Computed values

Calculations on Co4Ni5 (I4/mmm) with r2SCAN+SOC yield a spin magnetization of 1.33 T.
With r2SCAN+SOC, we obtain for Ni9Al2Te (P4/mmm) a spin magnetization of 0.16 T.
In experiments on Cs2AgF4 (Cmce), the saturation moment per atom is 0.1143 μB (K2NiF4-type layered perovskite, powder, 5 K, field-magnetization scan). Calculations on Cs2AgF4 (Cmce) with r2SCAN+SOC yield a spin magnetization of 0.08 T.
With r2SCAN+SOC, we obtain for RhPt2Cu (P4/mmm) a spin magnetization of 0.39 T.
Calculations on Hf5Co4Ru (P4/mmm) with r2SCAN+SOC yield a spin magnetization of 0.29 T.
Calculations on Fe2CoAuN (P4/mmm) with r2SCAN+SOC yield a spin magnetization of 1.44 T.
Calculations on NiCu (I41/amd) with r2SCAN+SOC yield a spin magnetization of 0.23 T.
With r2SCAN+SOC, we obtain for MnCuAuZn (F-43m) a spin magnetization of 0.84 T.
Calculations on Mn2MoAl (Fm-3m) with r2SCAN+SOC yield a spin magnetization of 1.07 T.
Calculations on KCr(C2O4)2·2H2O (C2/m) with r2SCAN+SOC yield a spin magnetization of 0.15 T.
Calculations on MgHf5Co6 (Immm) with r2SCAN+SOC yield a spin magnetization of 0.26 T.
Calculations on V2CoSi (Ama2) with r2SCAN+SOC yield a spin magnetization of 0.23 T.
Calculations on Na2FeH2F8 (C2/m) with r2SCAN+SOC yield a spin magnetization of 0.33 T.
With r2SCAN+SOC, we obtain for CrPd8Pt2 (C2/m) a spin magnetization of 0.11 T.
Calculations on C26H32Cl2MnN4O2 (P-1) with r2SCAN+SOC yield a spin magnetization of 0.10 T.
Calculations on MgVF5 (P21/c) with r2SCAN+SOC yield a spin magnetization of 0.28 T.
With r2SCAN+SOC, we obtain for TiVGeC (P63mc) a spin magnetization of 0.13 T.
Calculations on Mn4Co3Pt (Pmmm) with r2SCAN+SOC yield a spin magnetization of 2.00 T.
With r2SCAN+SOC, we obtain for Fe2Ni5Si (Pbam) a spin magnetization of 1.21 T.
With r2SCAN+SOC, we obtain for CoRh3 (Imm2) a spin magnetization of 0.82 T.
Calculations on Ca2CrNi3P4 (P-4m2) with r2SCAN+SOC yield a spin magnetization of 0.21 T.
Calculations on RaVSe3 (Cmc21) with r2SCAN+SOC yield a spin magnetization of 0.09 T.
With r2SCAN+SOC, we obtain for Ti5MnCo6 (Cmmm) a spin magnetization of 0.64 T.
Calculations on Ti2Co3Ge2 (R3m) with r2SCAN+SOC yield a spin magnetization of 0.13 T.